In2BAs2Sb (Imm2) was studied in GGA-PBEsol, where its formation enthalpy equals 0.0 eV/atom.

Within r²SCAN, double perovskite Sr2ZnOsO6 is found to have a formation enthalpy of -2.2 eV/atom.

Within AM05, Pb3HgSe4 (P1) (remark: doubtful: it includes the strain energy of another functional's geometry) is found to have a formation enthalpy of -0.5 eV/atom.

PbNbS2 (P63/mmc) was studied in r²SCAN, where its formation enthalpy equals -1.0 eV/atom.

Hg2GaCl (P21/m) was studied in r2SCAN+rVV10, where its formation enthalpy equals -0.4 eV/atom.

Within r²SCAN, Ta3Mo8 (C2/m) is found to have a formation enthalpy of -0.1 eV/atom.

Sr5PbS6 (P-31m) was studied in GAM, where its formation enthalpy equals -1.5 eV/atom.

Within r²SCAN, BaCu9Au4 (I4/mcm) is found to have a formation enthalpy of -0.2 eV/atom.

Within r2SCAN+rVV10, BiP2O6F (P-1) is found to have a formation enthalpy of -2.3 eV/atom.

Ba2Pt6ZnSi (R-3m) was studied in r²SCAN, where its formation enthalpy equals -0.8 eV/atom.

Within BEEF-vdW, NbVN (P4/nmm) is found to have a formation enthalpy of -0.8 eV/atom.

Heusler Ni2MnIn was studied in r²SCAN, where its formation enthalpy equals -0.2 eV/atom. In experiments on it, the formation enthalpy is -98 kJ/mol (by direct reaction calorimetry).